Compound; Symmetry; System; measured; Theory; Remark; Result
BeS2; Pa-3; -; -; DFT-r2SCAN; -; net magnetization 0.00 Bohr magnetons per atom
HfGeO4; P-4m2; at 3 GPa; -; DFT-r2SCAN; -; "a-axis lattice constant 3.402 Å; lattice constant c 5.337 Å; calculated density 8.472 g/cm^3; nearest-neighbor distance averaged over all atoms 1.928 Å; mean Ge-site bond distance (CN = 4) 1.898 Å"
Heusler ScPd2Sn; Fm-3m; -; -; DFT-PBEsol; -; "density of electronic states g(E) within roughly 0.2 eV on either side of the Fermi level 0.483 states/eV per atom; mean magnitude of the group velocity on the Fermi surface 4.929 10⁵ m/s; G_VRH 35.63 GPa; VRH Young's modulus 98.67 GPa; elastic modulus C11 159.7 GPa; elastic modulus C12 133.8 GPa"
Ba2SbCl; Pnma; -; -; DFT-r2SCAN; -; "calculated density 4.42 g/cm^3; atomization energy per atom 3.89 eV/atom"
LiRh2Si2; P4/mbm; -; -; DFT-r2SCAN; -; atomic volume 13.4 Å³/atom
monoclinic YNbO4; -; -; -; DD-r2SCANH with spin-orbit coupling; -; E_g^dir − E_g (DD-r2SCANH) 0.16 eV
ZrMnGe; P-62m; -; -; DFT-PBE; -; "calculated density 7.24 g/cm^3; decomposition energy (negative if stable) 9 meV atom⁻¹; atomization energy per atom 5.19 eV/atom; electronic DOS g(E_F) 0.55 per eV per atom"
LiPtGa2; Fm-3m; -; -; DFT-PBEsol; without LO-TO splitting; top zone-centre optical mode 351 cm⁻¹
Rb3LaI6; R3; -; -; DFT-HSE06; -; computed lowest direct bandgap 4.79 eV
Al2TaNbN4O2; P1; neutral N vacancy (site 4 of 4), 30-atom cell; -; r2SCAN+D3(BJ)-ATM; -; "computed largest energy gap near the Fermi level 1.475 eV; computed E_LUMO − E_HOMO 0.842 eV"
Ra2BiPaO6; R-3; -; -; DFT-r2SCAN; -; net magnetization 0.00 Bohr magnetons per atom
CdZn2O3; I-4m2; -; -; DFT-PBEsol; -; bulk modulus B_0 131 GPa
KSiBO4; P63; -; -; the Bethe-Salpeter equation (on r2SCAN's bands); -; "lowest singlet exciton binding energy from the Bethe–Salpeter equation 0.964 eV; offset above S_1 of the lowest singlet exciton that is not optically dark 0.000 meV; exciton singlet–triplet splitting 108.2 meV"
MgHg2Se3; P3m1; -; -; optB86b-vdW; -; E_form -0.50 eV/atom
Rb2Te3; Pnma; -; -; DFT-r2SCAN; -; "calculated density 4.39 g/cm^3; decomposition energy (negative if stable) -28 meV atom⁻¹; atomization energy per atom 2.54 eV/atom"
gamma-SnF2; P41212; -; -; rev-vdW-DF2; -; net magnetization 0.00 Bohr magnetons per atom
CaBeB2O5; I-4; gap: HSE06, wavelength: 589, thickness: 500; -; r2SCAN with independent particles and HSE06's gap, at 589 nm; -; "n at 589 nm (for ħω < direct E_g) 1.52; optical birefringence at λ = 589 nm (provided ħω is below the direct bandgap) 0.018"
In2AlP2Sb; I-4m2; -; -; PET-OMAD-S (machine-learned potential); -; E_form -0.22 eV/atom
hexagonal ZnTe; P63mc; -; ZnTe (F-43m): thermal conductivity = 18 W/(m K) (300 K), thermal conductivity = 13.21 W/(m K) (295 K, photopyroelectric diffusivity and effusivity), thermal conductivity = 18 W/(m K) (300 K, lattice part); DFT-PBEsol; -; "softest optical mode frequency at q = 0 (negative if unstable) 44.25 cm⁻¹; average lattice thermal conductivity at 300 K 17.40 W m⁻¹ K⁻¹; lattice contribution to the thermal conductivity normal to the c axis at 300 K 17.25 W m⁻¹ K⁻¹; lattice contribution to the c-axis thermal conductivity at 300 K 17.69 W m⁻¹ K⁻¹; Tr(κ_L)/3 at 300 K with zero isotopic mass variance 18.04 W m⁻¹ K⁻¹"
MgHg2Te3; I-4m2; -; -; DFT-PBEsol; -; "elastic modulus C44 17.48 GPa; Poisson's ratio from the Hill-averaged bulk and shear moduli 0.353; aggregate compressional wave velocity V_P 2.947 km/s; transverse acoustic velocity v_T in polycrystalline form 1.403 km/s; θ_D^el 144.8 K"
TlMg4AsSe4; R3m; -; -; DFT-HSE06; -; computed band gap 0.82 eV
ordered In0.5Sc0.5N; P-4m2; on the lattice of InGaN2; -; PET-OMat-S (machine-learned potential); -; softest optical mode frequency at q = 0 (negative if unstable) 136.9 cm⁻¹
ZrPtGe2; Pmn21; (1 0 0) facet, 6.1 Å film; -; DFT-PBE; -; density of electronic states g(E) within roughly 0.2 eV on either side of the Fermi level 0.483 states/eV per atom
In2GaAlP4; Pc; -; -; DFT-r2SCAN; -; ε_s 11.4